With r2SCAN, we obtain for a defect pair of an In atom occupying a Ga lattice site and a Ti atom occupying a Ga lattice site in β-Ga₂O₃ a pair binding energy (positive = bound) for In_{Ga}⁰ + Ti_{Ga}⁺ -> (In_{Ga}–Ti_{Ga})⁺ of 0.03 eV and a pair binding energy (positive = bound) for In_{Ga}⁰ + Ti_{Ga}⁰ -> (In_{Ga}–Ti_{Ga})⁰ of 0.02 eV.
With r2SCAN, we obtain for Ag₂CdSiS₄ (I4̄2m) (300 K) an intragranular κ_lat along the a axis (grain size 100 nm) of 0.61 W m⁻¹ K⁻¹, a single-grain lattice thermal conductivity κl (b axis, 100 nm grain) of 0.61 W m⁻¹ K⁻¹ and a κL along c in a single 100 nm grain of 0.41 W m⁻¹ K⁻¹.
Experiment gives SrCu2O2 (I41/amd) a = 5.48, c = 9.82 Å. With revTPSS, we obtain for SrCu₂O₂ (I4₁/amd) a lattice constant a of 5.407 angstrom and a c-axis lattice parameter of 9.877 angstrom.
With WC, we obtain for VPd (Pmma) a DOS near EF (about ±0.2 eV) of 1.224 states/eV per atom and a Fermi-surface average of vF of 2.821 10⁵ m/s.
Calculations on W₂Mn₃Si (P6₃/mmc) with r²SCAN with spin–orbit coupling yield an orbital moment per W atom (M ∥ a) of -0.005 μ_B.
Calculations on C₁₁H₁₂ClN (P2₁) with r²SCAN+rVV10 yield an average partial charge on carbon by Bader partitioning of -0.01 e, an average partial charge on hydrogen by Bader partitioning of 0.17 e, an average partial charge on nitrogen by Bader partitioning of -1.16 e and an average partial charge on chlorine by Bader partitioning of -0.76 e.
Calculations on B₁₆BiAs₈P₇ (I4̄) with r²SCANh yield a formation energy from the elements of -0.18 eV per atom.
With r2SCAN, we obtain for Sr2Rh3Ir2B4 (Fmmm) an elastic constant C11 of 374 GPa, an elastic constant C12 of 87.9 GPa, an elastic constant C13 of 95.8 GPa, an elastic constant C22 of 243 GPa, an elastic constant C23 of 115 GPa and an elastic constant C33 of 367 GPa.
With r²SCAN+rVV10 and r²SCAN, we obtain for defect chalcopyrite MgGa₂Se₄ a mean energy of the longitudinal polar phonons of 33 meV.
With PBEsol+D3, we obtain for a 2D slab of ordered Sn₀.₅Ge₀.₅S₂ (in the SnGeSe₄ lattice) an electron affinity χ of 5.69 eV.
Calculations on ZrNbCB (P4/mmm) with PBEsol yield a Debye temperature from elastic constants of 674.6 K.
Calculations on suredaite (PbSnS₃) with r²SCAN+rVV10 (remark: without LO-TO splitting) yield an ω_max(Γ) of 324 1/cm.
With r2SCAN, we obtain for AuAl₇ (Fm3̄m) a density of states at the Fermi level with spin-orbit coupling of 0.28 per eV per atom.
With r2SCAN, we obtain for the (311̄) surface of Zr₂V₂C₃ (C2/m) (top layer V, then Zr₂C₃) a V surface-atom displacement along the outward normal, referenced to the slab center of -0.25 angstrom.
With r2SCAN, we obtain for Sc₃ZrO₆ (P2₁/m) a formation energy from the elements of -3.67 eV per atom.
Calculations on ordered Ge₀.₁₂₅Si₀.₈₇₅ (P4̄3m) with r2SCAN yield a rate of change of band-gap energy with temperature at 300 K of -0.20 meV/K, a zero-point renormalization of the band gap of -47 meV, a band-gap renormalisation ΔEg at T = 300 K of -85 meV, a thermal shift of the energy gap on going from 0 to 300 K of -38 meV and a ⟨ε∞⟩ of 12.00.
Calculations on Ag2CoBr4 (I-42m) with HSE06 yield a computed minimum direct energy gap of 3.17 eV.
Calculations on Zn2SSe (Cm) with PBEsol yield a formation energy from the elements of -0.74 eV per atom.
With r2SCAN, we obtain for YRhIn2 (Cmcm) a CIELAB lightness of 74, a redness (a*) of 4, a b* coordinate in CIELAB colour space of -3 and a chroma C* of 5.
With r²SCAN+U shifted to the HSE06 gap, we obtain for Ni₂Mn₃Fe(PO₄)₆ (P1) a principal refractive index at 589 nm (49° from a) of 2.03, a principal refractive index at 589 nm (41° from a) of 2.18 and a 589 nm refractive index along an indicatrix axis inclined at 38° to b of 2.21.
With r2SCAN, we obtain for LiLa2ReO6 (P21/c) an effective hole mass along a direction tilted 22° from the normal to the b–c plane of 7.2 mₑ and a b-axis hole effective mass of 13 mₑ.
Calculations on HfSn(PO₄)₂ (C2/m) with r2SCAN yield an elastic constant C46 of 15.9 GPa.
With r²SCAN+rVV10, we obtain for Na3Pm2YSe6 (C2/m) a formation energy from the elements of -1.98 eV per atom.
Calculations on RbKAuAs (P21/m) (-2.25% biaxial strain in the (010) plane, other dimensions held) with DSH yield a computed Eg of 2.02 eV.
With LDA, we obtain for a Ga atom occupying a Cd lattice site in CdSnZn₂Te₄ (I4̄) (1 in every 4 substituted) (remark: doubtful) a cell spin magnetic moment of 0.490 μ_B and a maximum local spin moment of 0.125 μ_B.
With r2SCAN, we obtain for ordered GeSe₀.₇₅S₀.₂₅ (P1̄) a ⟨ε∞⟩ of 12.30, a ⟨ε_static⟩ of 18.9, an average polar optical phonon energy ħω_po of 28 meV and a ⟨ħω_ph⟩ of 18 meV.
Calculations on CsK₂UF₆ (R3) with HSE06 yield a largest sphere-integrated U moment magnitude of 2.45 μ_B.
With r²SCAN with HSE06 band edges, we obtain for a N atom occupying an O lattice site in HfNb₃O₆ (R3̄) (18f position, fractional coordinates 0.02, 0.2, 0.67, synthesis conditions most favouring the defect) (remark: further charges may be stable) a formation energy in the -1 charge state with the Fermi level at the valence band maximum of 2.05 eV.
Calculations on the 237Np Mössbauer effect in NpHfSe₄ (Imma) with r²SCAN+rVV10 yield a δIS (Np, rel. to NpAl₂) of 0.00 mm/s.
Calculations on C₁₀H₈CuN₂O₆PV (P1̄) with r²SCAN+rVV10 yield an average partial charge on oxygen by Bader partitioning of -1.28 e.
With r2SCAN, we obtain for Mo₃Cu deposited on amorphous ZrO₂ (remark: a learned potential made the glass; this method failed a lab check: effective work function on HfO₂) a metal gate effective work function of 4.017 eV.
Calculations on Cs₂SI₄Br₂ (I4/mmm) with r2SCAN (remark: doubtful) yield a static relative permittivity of 9.9.